| crystal | space group | theory | result | experiment |
|---|---|---|---|---|
| KU₃O₉ | Cmmm | HSE06 | largest sphere-integrated U moment magnitude 0.88 Bohr magnetons | - |
| Sc₃TiO₆ | P-1 | HSE06 | largest sphere-integrated Ti moment magnitude 0.70 Bohr magnetons | - |
| CuCo₃(PO₄)₄ | Pm | HSE06 | largest sphere-integrated Co moment magnitude 3.11 Bohr magnetons; largest sphere-integrated O moment magnitude 0.14 Bohr magnetons | - |
| MnWO4 | P2/c | HSE06 | largest sphere-integrated Mn moment magnitude 4.20 Bohr magnetons | ordered moment 4.5 μB (wolframite, monoclinic P2/c, for Mn, 9 K, neutron diffraction) |
| CsBaNiCl6 | I-4m2 | HSE06 | largest sphere-integrated Ni moment magnitude 1.08 Bohr magnetons | - |
| Mn₃Al₂Si₃O₁₂ garnet | - | HSE06 | largest sphere-integrated Mn moment magnitude 4.36 Bohr magnetons | - |
| FeSi₂O₆ | C2/c | HSE06 | largest sphere-integrated Fe moment magnitude 3.34 Bohr magnetons | - |
| TlBa₂YCu₂O₇ | P4/mmm | HSE06 | largest sphere-integrated Cu moment magnitude 0.66 Bohr magnetons | ordered moment 0.52 μB (powder, for Cu, neutron diffraction) |
| PbCu₂MnCl₆ | R-3 | HSE06 | largest sphere-integrated Mn moment magnitude 4.51 Bohr magnetons | - |
| Hg3PaSe2Br6 | C2/m | HSE06 | largest sphere-integrated Hg moment magnitude 0.22 Bohr magnetons; largest sphere-integrated Se moment magnitude 0.14 Bohr magnetons | - |
| MgNiP₂O₇ | C2 | HSE06 | largest sphere-integrated Ni moment magnitude 1.75 Bohr magnetons | - |
| RbCdMoF₆ | Imma | HSE06 | largest sphere-integrated Mo moment magnitude 1.73 Bohr magnetons | - |
| SrNi₂Te₃O₈Cl₂ | P2₁/c | HSE06 | largest sphere-integrated Ni moment magnitude 1.71 Bohr magnetons | - |
| KCeCu2F8 | I422 | HSE06 | largest sphere-integrated Ce moment magnitude 0.93 Bohr magnetons; largest sphere-integrated Cu moment magnitude 0.81 Bohr magnetons | - |
| ZnMnF₄ | Cc | HSE06 | largest sphere-integrated Mn moment magnitude 4.25 Bohr magnetons | - |
| Li2ScOsO6 | P21/c | HSE06 | largest sphere-integrated Os moment magnitude 0.45 Bohr magnetons | - |